## monoclinic RbTl₂WF₆ (No. 12)
HSE results
computed band gap: 1.50 eV

## tetragonal TeO₃ (tellurium trioxide) (No. 137)
r²SCAN results
computed band gap: 1.85 eV
experimental value: TeO3 (VF3-type rhombohedral (phase I, beta-TeO3), R-3c): band gap 3.25 eV (powder)

## triclinic NiV₃(PO₄)₆ (No. 1)
r²SCAN+U results
computed band gap: 0.46 eV

## tetragonal YScIn₂N₄ (No. 119), biaxially strained by +3% in the (001) plane
B1WC results
computed band gap: 2.18 eV

## Mg3MoO6 (R3)
r²SCANh results
computed band gap: 3.68 eV

## monoclinic RbSnF₅ (No. 15)
r²SCAN results
computed band gap: 5.81 eV

## Sr4TiO6 (R-3c)
HSE results
computed band gap: 4.56 eV

## orthorhombic Ti₄Ni₂P₃ (No. 38), (010)-oriented surface, 21.4 Å thin film
r²SCAN results
computed band gap: 0.00 eV

## monoclinic K₂NHS₂O₇ (No. 14)
HSE results
computed band gap: 7.35 eV

## rhombohedral MgTiO₃ (magnesium titanate) (No. 155), in the MgHfO₃ lattice
HSE results
computed band gap: 2.97 eV
experimental value: unstrained MgTiO3 (R-3): band gap 3.7 eV (298 K)

## orthorhombic ordered In₀.₈Al₀.₂P₀.₄Sb₀.₆ (No. 44), (010)-oriented surface, 6.6 Å thin film
HISS+SOC results
computed band gap: 0.51 eV

## GdInO3 (Pnma)
HSE results
computed band gap: 4.23 eV

## tetragonal CaRhSi₅ (No. 123), in the CaRhAl₅ lattice
HSE results
computed band gap: 0.00 eV

## LuSF (R-3m)
HSE results
computed band gap: 3.37 eV

## BiIn3Se6 (Pm)
r²SCAN+D3(BJ)+SOC results
computed band gap: 0.99 eV

## In (I4/mmm)
MGGAC results
computed band gap: 0.00 eV
experimental value: band gap 0 eV (a metal, no gap)

## monoclinic AgAsSe (No. 4)
HSE results
computed band gap: 0.00 eV

## trigonal Al (aluminum) (No. 164), spin polarization neglected
r²SCAN results
computed band gap: 0.00 eV
experimental value: Al (phase not stated): band gap 0 eV (a metal, no gap)

## B1 magnesium telluride, at 0.5 GPa
GW (G0W0@r²SCAN) results
computed band gap: 1.53 eV
experimental value: MgTe (F-43m) at ambient pressure: band gap 3.67 eV (2 K)

## orthorhombic SrCuO₂, [010] axis strained uniaxially by -2%
HISS results
remark: doubtful
computed band gap: 1.53 eV
experimental value: unstrained SrCuO2 (Cmcm): band gap 1.42 eV (single crystal, 300 K, polarized absorption)

## monoclinic C₇H₄F₂O₂ (No. 14)
r²SCAN+rVV10 results
computed band gap: 3.31 eV

## trigonal Ba₃TeS₂ (No. 164)
GW (G0W0@r²SCAN) results
computed band gap: 3.01 eV

## monoclinic Ca₂FeIrO₆ (No. 14)
HSE results
computed band gap: 1.30 eV

## monoclinic Ag₂HgSiSeS₃ (No. 8)
HSE results
computed band gap: 1.35 eV

## Cu₀.₂₅Ni₀.₇₅O (No. 225), disordered solid solution
HSE results
computed band gap: 2.67 eV

## Ti4CoNi3Si4 (Pm), -1.5% uniaxial strain along [010]
mBEEF results
computed band gap: 0.00 eV

## TaFe4Zn (F-43m)
r²SCAN results
computed band gap: 0.00 eV

## monoclinic C₇H₄AgNO₅ (No. 14)
r²SCAN+rVV10 results
computed band gap: 2.08 eV

## Na2InYI6 (R3)
DD-PBE0 results
computed band gap: 4.11 eV

## orthorhombic NbRuCoAl (No. 47)
HSEsol results
computed band gap: 0.00 eV

## orthorhombic Cs₂Sn₂O₃ (No. 62)
r²SCAN+rVV10 results
computed band gap: 2.84 eV

## cotunnite-type calcium hydride
DD-PBE0 results
computed band gap: 4.58 eV